Simulation summary

Within DFT-r2SCAN, VCr₂Ru₅ (Fmm2, orthorhombic) is found to have a K0 of 252 GPa.

NiPt5 (C2/m) was studied in DFT-r2SCAN, where its magnetisation μ0M equals 0.39 T and its degree of spin polarisation at the Fermi energy equals -28 %.

Within HISS, MnAgZnIn (P4mm, tetragonal) is found to have a cell volume per atom of 18.0 Å3/atom.

Within r²SCAN+SOC, MnCoC (P2₁/c, monoclinic) is found to have a spin-only magnetisation of 1.42 T.

The (010) surface of TiCo (Pnma) (8.1 Å film) was studied in DFT-PBEsol (remark: doubtful: this method may have relaxed the cell to another structure than the given one), where its work function equals 4.56 eV.

Within DFT-PBEsol, Ga4P3Bi (I-42m) is found to have an elastic tensor component C33 of 109.2 GPa, an elastic tensor component C44 of 54.07 GPa, a polycrystalline Poisson's ratio ν (Hill average) of 0.246, a vL (polycrystal) of 4.861 km s⁻¹, a S-wave velocity of the polycrystalline material of 2.823 km s⁻¹ and a Debye temperature from elastic wave velocities of 330.5 K.

Ag₃Sn₅P₆ (I4̄3m, cubic) (temperature: 900, bands: hse06, carriers: electrons, doping: 19) was studied in AMSET without the carriers' screening of phonons (r²SCAN's bands fitted to HSE06's, with spin-orbit coupling), where its AMSET-predicted Seebeck coefficient α at 900 K for 10¹⁹ cm⁻³ electron doping equals -383 μV K⁻¹, its peak n-type thermoelectric power factor S²σ at 900 K from AMSET equals 44.4 μW/(cm K²), its n-type PF_max at 900 K (AMSET, best axis) equals 44.4 μW/(cm K²), its best-to-worst-axis S²σ ratio at 900 K from AMSET, at the electron concentration that maximizes the best-axis S²σ equals 1.0 and its peak dimensionless figure of merit for electron carriers at 900 K with an assumed phonon thermal conductivity κph equals 2.11.

Within r²SCAN+U, K4Mg3MnF12 (Im-3m) is found to have an electron effective mass of 0.54 m₀.

ZrWS₄ (P6̄m2, hexagonal) was studied in GFN1-xTB (tight binding) (remark: doubtful: it relaxed to a cell whose proportions differ from the given one's by over 8%), where its K0 equals 57 GPa.

Ta5Ir4Au (P4/mmm) was studied in DFT-r2SCAN, where its electronic density of states N(EF) with SO coupling equals 0.74 per eV per atom.

B-type terbium(III) oxide was studied in DFT-r2SCAN (remark: 4f levels left out), where its calculated bandgap equals 4.49 eV. Experimentally, Tb2O3 (Ia-3) has a band gap of 3.8 eV (optical edge).

PbLaO₂F (P2₁/m, monoclinic) was studied in SevenNet-0 (machine-learned potential), where its G_VRH equals 17.59 GPa, its E_Hill equals 45.59 GPa, its polycrystalline Poisson's ratio ν (Hill average) equals 0.296, its vL (polycrystal) equals 3.059 km s⁻¹, its S-wave velocity of the polycrystalline material equals 1.647 km s⁻¹ and its Debye temperature from elastic wave velocities equals 200.6 K.

Zr₃Ir₂In₃ (P6̄2m, hexagonal) was studied in DFT-r2SCAN, where its bare intraband plasma frequency ħω_p equals 3.39 eV, its lowest of the three principal unscreened plasma energies equals 2.21 eV, its lowest plasmon excitation energy equals 14.66 eV, its solar absorptance of an opaque sample equals 41 %, its visible light transmission (VLT) through a 10 nm film equals 18 % and its spectral extent of optical hyperbolicity equals 0.04 eV.

Ca2Pt2In3Ga (Cm) was studied in DFT-r2SCAN, where its electronic density of states N(EF) with SO coupling equals 0.39 per eV per atom.

PSe (C2/m, monoclinic) (at 600 K) was studied in r²SCAN+rVV10, where its 50% thermal conductivity accumulation frequency at 100 nm grain size equals 77 cm⁻¹ and its 90% thermal conductivity accumulation frequency at 100 nm grain size equals 150 cm⁻¹.

Fm-3m Pt(100) on I4/mmm Sr2TiO4(001), fit 2 was studied in r²SCAN+rVV10 with HSE06 band edges (remark: this method failed a lab check: a barrier's change between two metals on one substrate), where its n-SBH equals 0.968 eV and its p-SBH equals 2.57 eV.

Within DFT-r2SCAN, Sc8PdGa2 (C2/m) is found to have an EFG tensor eigenvalue Vzz for Pd of -4.85 ×10²¹ V/m², an EFG asymmetry (Pd) of 0.03, a modulus of the palladium nuclear quadrupole coupling e²Qq/h of 77.3 MHz, a frequency of the uppermost Pd NQR line of 23.2 MHz, an EFG tensor eigenvalue Vzz for Ga of 3.81 ×10²¹ V/m² and an EFG asymmetry (Ga) of 0.23.

BaAu₂P (I4̄m2, tetragonal) was studied in r²SCAN+rVV10, where its EFG tensor eigenvalue Vzz for Ba equals -1.78 ×10²¹ V/m², its EFG asymmetry (Ba) equals 0.00, its modulus of the barium nuclear quadrupole coupling e²Qq/h equals 10.2 MHz and its frequency of the uppermost Ba NQR line equals 5.09 MHz.

Ga₂AsP(112) [zincblende (110)] on top of AlGaAs₂(100) [zincblende (110)], fit 4 was studied in r²SCAN+rVV10 with dielectric-dependent hybrid r²SCAN band edges (remark: not checked against measurements), where its ΔEv (film relative to the substrate) equals 0.10 eV and its ΔEc (film relative to the substrate) equals 0.09 eV.

Within r²SCAN+rVV10, LaSe₂F (Pm, monoclinic) is found to have an elastic tensor component C11 of 50.4 GPa, an elastic tensor component C12 of 24.5 GPa, an elastic tensor component C13 of 35.3 GPa, an elastic tensor component C22 of 108 GPa, an elastic tensor component C23 of 36.3 GPa and an elastic tensor component C33 of 54.3 GPa.

Cs₃HgBr₅ (Pnma, orthorhombic) was studied in r²SCAN+rVV10, where its energy above the convex hull equals 0.0 meV per atom, its cohesive energy of the solid equals 2.74 eV atom⁻¹, its ρ_calc equals 4.65 g/cm3 and its formation energy with SOC equals -1.577 eV atom⁻¹.

BaMn₂BiAs (I4mm, tetragonal) was studied in SevenNet-0 (machine-learned potential) (remark: not the ground state; without LO-TO splitting), where its top zone-centre optical mode equals 265 cm⁻¹.

Within DFT-HSE06, CsNCO (R3m, rhombohedral) is found to have a formation energy of -1.03 eV atom⁻¹.

Within DFT-HSE06, PtTi₆N₄ (Cmcm, orthorhombic) is found to have a calculated bandgap of 0.00 eV.